Calculated properties

Calculations on Fe3Rh2 (R-3m) with DFT-r2SCAN yield an energy above the convex hull of 60 meV atom⁻¹, a cohesive energy of 5.13 eV/atom, a Fermi-level density of states of 0.51 per eV per atom, a bare electronic specific heat coefficient γ of 5.95 mJ/(mol K²) and a crystal density of 9.48 g/cm^3.

Calculations on γ2-CoZn13 with DFT-r2SCAN yield an energy above the convex hull of 0.0 meV atom⁻¹, a cohesive energy of 1.75 eV/atom, a Fermi-level density of states of 0.18 per eV per atom, a bare electronic specific heat coefficient γ of 6.0 mJ/(mol K²) and a crystal density of 7.81 g/cm^3.

With DFT-r2SCAN, we obtain for Pt3AuSn6 (R-3m) an energy above the convex hull of 2 meV atom⁻¹, a cohesive energy of 4.42 eV/atom, a Fermi-level density of states of 0.30 per eV per atom, a bare electronic specific heat coefficient γ of 7.0 mJ/(mol K²), a crystal density of 11.14 g/cm^3 and a spin-orbit-corrected formation energy per atom of -0.400 eV/atom.

Calculations on Y3Pt4Zn4 (Immm) with DFT-r2SCAN yield an energy above the convex hull of 10 meV atom⁻¹, a cohesive energy of 4.69 eV/atom, a Fermi-level density of states of 0.45 per eV per atom, a bare electronic specific heat coefficient γ of 11.8 mJ/(mol K²), a crystal density of 10.5 g/cm^3 and a spin-orbit-corrected formation energy per atom of -0.947 eV/atom.

Calculations on Ba2Au15In2 (R-3m) with DFT-r2SCAN yield an energy above the convex hull of 35 meV atom⁻¹, a cohesive energy of 3.50 eV/atom, a Fermi-level density of states of 0.40 per eV per atom, a bare electronic specific heat coefficient γ of 18.1 mJ/(mol K²), a crystal density of 14.45 g/cm^3 and a spin-orbit-corrected formation energy per atom of -0.331 eV/atom.

Calculations on ordered Pd3Ga0.5Al0.5 (P4/mmm) with DFT-r2SCAN yield an energy above the convex hull of 55 meV atom⁻¹, a cohesive energy of 4.40 eV/atom, a Fermi-level density of states of 0.77 per eV per atom, a bare electronic specific heat coefficient γ of 7.32 mJ/(mol K²) and a crystal density of 10.47 g/cm^3.

Calculations on Mg3Ni2CuIn3 (P-62m) with DFT-r2SCAN yield an energy above the convex hull of 85 meV atom⁻¹, a cohesive energy of 2.94 eV/atom, a Fermi-level density of states of 0.27 per eV per atom, a bare electronic specific heat coefficient γ of 5.76 mJ/(mol K²) and a crystal density of 6.51 g/cm^3.

Calculations on TiPt3Ga (C2/c) with DFT-r2SCAN yield an energy above the convex hull of 37 meV atom⁻¹, a cohesive energy of 5.75 eV/atom, a Fermi-level density of states of 0.38 per eV per atom, a bare electronic specific heat coefficient γ of 4.45 mJ/(mol K²), a crystal density of 15.52 g/cm^3 and a spin-orbit-corrected formation energy per atom of -0.810 eV/atom.

With DFT-r2SCAN, we obtain for YNiP (P6_3/mmc) an energy above the convex hull of 0.0 meV atom⁻¹, a cohesive energy of 5.39 eV/atom, a Fermi-level density of states of 0.47 per eV per atom, a bare electronic specific heat coefficient γ of 3.33 mJ/(mol K²) and a crystal density of 5.87 g/cm^3.

Calculations on CrB-type ZrNi with DFT-r2SCAN yield an energy above the convex hull of 0.0 meV atom⁻¹, a cohesive energy of 5.63 eV/atom, a Fermi-level density of states of 0.49 per eV per atom, a bare electronic specific heat coefficient γ of 2.30 mJ/(mol K²) and a crystal density of 7.52 g/cm^3. As measured, it has a cohesive energy of 5.88 eV per atom (B33 (CrB type)) and a Sommerfeld coefficient of 4 mJ/(mol K²) (CrB type).

With r2SCAN+rVV10, we obtain for Y4BiSb2As (P2/m) an energy above the convex hull of 33 meV atom⁻¹, a cohesive energy of 4.98 eV/atom, a Fermi-level density of states of 0.11 per eV per atom, a bare electronic specific heat coefficient γ of 2.00 mJ/(mol K²), a crystal density of 6.40 g/cm^3 and a spin-orbit-corrected formation energy per atom of -1.411 eV/atom.

Calculations on Sc4PdAg (F-43m) with DFT-r2SCAN yield an energy above the convex hull of 0.0 meV atom⁻¹, a cohesive energy of 4.28 eV/atom, a Fermi-level density of states of 1.02 per eV per atom, a bare electronic specific heat coefficient γ of 14.40 mJ/(mol K²) and a crystal density of 5.21 g/cm^3.

With DFT-r2SCAN, we obtain for Ca2ScRh7P3 (I-4m2) an energy above the convex hull of 0.0 meV atom⁻¹, a cohesive energy of 5.31 eV/atom, a Fermi-level density of states of 0.52 per eV per atom, a bare electronic specific heat coefficient γ of 15.9 mJ/(mol K²) and a crystal density of 7.43 g/cm^3.

With r2SCAN+rVV10, we obtain for SrBi3 (Pm-3m) an energy above the convex hull of 35 meV atom⁻¹, a cohesive energy of 2.91 eV/atom, a Fermi-level density of states of 0.42 per eV per atom, a bare electronic specific heat coefficient γ of 3.96 mJ/(mol K²), a crystal density of 9.38 g/cm^3 and a spin-orbit-corrected formation energy per atom of -0.510 eV/atom. In the lab, SrBi3 (Pm-3m) shows a Sommerfeld coefficient of 10.24 mJ/(mol K²) (from the heat capacity, on a single crystal).

Calculations on niobium(II) oxide (NbO) (Pm-3m) with DFT-r2SCAN yield an energy above the convex hull of 0.0 meV atom⁻¹, a cohesive energy of 6.85 eV/atom, a Fermi-level density of states of 0.35 per eV per atom, a bare electronic specific heat coefficient γ of 1.64 mJ/(mol K²) and a crystal density of 7.23 g/cm^3. As measured, NbO (Pm-3m) has a cohesive energy of 7.3 eV per atom (heat of atomization of crystalline solid), a Sommerfeld coefficient of 2.48 mJ/(mol K²) (ordered defect NaCl) and a density of 7.3 g/cm³ (cubic, theoretical density).

Calculations on vanadium monophosphide (VP) (Pnma) with DFT-r2SCAN yield an energy above the convex hull of 39 meV atom⁻¹, a cohesive energy of 4.91 eV/atom, a Fermi-level density of states of 0.36 per eV per atom, a bare electronic specific heat coefficient γ of 1.70 mJ/(mol K²) and a crystal density of 5.02 g/cm^3. Experimentally, VP (P63/mmc) has a density of 5 g/cm³ (specific gravity).

Calculations on Ti3CoAl3Si2 (P-62m) with DFT-r2SCAN yield an energy above the convex hull of 79 meV atom⁻¹, a cohesive energy of 4.88 eV/atom, a Fermi-level density of states of 0.52 per eV per atom, a bare electronic specific heat coefficient γ of 11.07 mJ/(mol K²) and a crystal density of 4.31 g/cm^3.

With DFT-r2SCAN, we obtain for ZrMnAu6 (C2/m) an energy above the convex hull of 47 meV atom⁻¹, a cohesive energy of 4.04 eV/atom, a Fermi-level density of states of 0.36 per eV per atom, a bare electronic specific heat coefficient γ of 6.88 mJ/(mol K²), a crystal density of 15.59 g/cm^3 and a spin-orbit-corrected formation energy per atom of -0.374 eV/atom.

Calculations on Mg2Pd5P2 (P4/mmm) with DFT-r2SCAN yield an energy above the convex hull of 0.0 meV atom⁻¹, a cohesive energy of 4.09 eV/atom, a Fermi-level density of states of 0.21 per eV per atom, a bare electronic specific heat coefficient γ of 4.41 mJ/(mol K²) and a crystal density of 7.75 g/cm^3.

Calculations on CaLaMg4 (Imm2) with DFT-r2SCAN yield an energy above the convex hull of 97 meV atom⁻¹, a cohesive energy of 2.19 eV/atom, a Fermi-level density of states of 0.98 per eV per atom, a bare electronic specific heat coefficient γ of 13.86 mJ/(mol K²) and a crystal density of 2.56 g/cm^3.

Calculations on ScPd6Sb (P4/mmm) with DFT-r2SCAN yield an energy above the convex hull of 23 meV atom⁻¹, a cohesive energy of 4.52 eV/atom, a Fermi-level density of states of 0.31 per eV per atom, a bare electronic specific heat coefficient γ of 5.76 mJ/(mol K²), a crystal density of 10.51 g/cm^3 and a spin-orbit-corrected formation energy per atom of -0.618 eV/atom.

With DFT-r2SCAN, we obtain for K2TlCu3F12 (C2/m) an energy above the convex hull of 29 meV atom⁻¹, a cohesive energy of 3.59 eV/atom, a Fermi-level density of states of 0.07 per eV per atom, a bare electronic specific heat coefficient γ of 2.9 mJ/(mol K²), a crystal density of 4.38 g/cm^3 and a spin-orbit-corrected formation energy per atom of -2.136 eV/atom.

Calculations on LaY5Al3 (P-62m) with DFT-r2SCAN yield an energy above the convex hull of 25 meV atom⁻¹, a cohesive energy of 4.23 eV/atom, a Fermi-level density of states of 0.81 per eV per atom, a bare electronic specific heat coefficient γ of 17.10 mJ/(mol K²) and a crystal density of 4.50 g/cm^3.

With r2SCAN+U, we obtain for Ba2CuRuO6 (I4/mmm) an energy above the convex hull of 27 meV atom⁻¹, a Fermi-level density of states of 0.51 per eV per atom, a bare electronic specific heat coefficient γ of 12.0 mJ/(mol K²) and a crystal density of 6.76 g/cm^3.

Calculations on Y3Ni4B4C3 (I4/mmm) with DFT-r2SCAN yield an energy above the convex hull of 1 meV atom⁻¹, a cohesive energy of 6.20 eV/atom, a Fermi-level density of states of 0.29 per eV per atom, a bare electronic specific heat coefficient γ of 9.5 mJ/(mol K²) and a crystal density of 6.01 g/cm^3.

With DFT-r2SCAN, we obtain for ZrRu4Zn2Ge (P4/mmm) an energy above the convex hull of 98 meV atom⁻¹, a cohesive energy of 5.00 eV/atom, a Fermi-level density of states of 0.71 per eV per atom, a bare electronic specific heat coefficient γ of 13.44 mJ/(mol K²) and a crystal density of 10.1 g/cm^3.

With DFT-r2SCAN, we obtain for Y2Cu3Zn4 (Fmmm) an energy above the convex hull of 80 meV atom⁻¹, a cohesive energy of 3.14 eV/atom, a Fermi-level density of states of 0.35 per eV per atom, a bare electronic specific heat coefficient γ of 7.47 mJ/(mol K²) and a crystal density of 7.02 g/cm^3.

Calculations on Ag3Au8Al2 (P2/m) with DFT-r2SCAN yield an energy above the convex hull of 43 meV atom⁻¹, a cohesive energy of 3.47 eV/atom, a Fermi-level density of states of 0.30 per eV per atom, a bare electronic specific heat coefficient γ of 9.1 mJ/(mol K²), a crystal density of 13.53 g/cm^3 and a spin-orbit-corrected formation energy per atom of -0.153 eV/atom.

Calculations on LiCaCd2F8 (Pmmm) with DFT-r2SCAN yield an energy above the convex hull of 93 meV atom⁻¹, a cohesive energy of 3.82 eV/atom, a Fermi-level density of states of 0.51 per eV per atom, a bare electronic specific heat coefficient γ of 14.5 mJ/(mol K²) and a crystal density of 4.69 g/cm^3.

Calculations on Ti6RuGa3 (P2_1/m) with DFT-r2SCAN yield an energy above the convex hull of 91 meV atom⁻¹, a cohesive energy of 4.77 eV/atom, a Fermi-level density of states of 0.58 per eV per atom, a bare electronic specific heat coefficient γ of 13.6 mJ/(mol K²) and a crystal density of 6.36 g/cm^3.

Calculations on Pt3Cu5 (Cmmm) with DFT-r2SCAN yield an energy above the convex hull of 18 meV atom⁻¹, a cohesive energy of 4.72 eV/atom, a Fermi-level density of states of 0.45 per eV per atom, a bare electronic specific heat coefficient γ of 8.40 mJ/(mol K²), a crystal density of 14.39 g/cm^3 and a spin-orbit-corrected formation energy per atom of -0.142 eV/atom.

With DFT-r2SCAN, we obtain for Gd2RuGa6 (Fm-3m) an energy above the convex hull of 32 meV atom⁻¹, a cohesive energy of 4.10 eV/atom, a Fermi-level density of states of 0.53 per eV per atom, a bare electronic specific heat coefficient γ of 11.34 mJ/(mol K²) and a crystal density of 8.28 g/cm^3.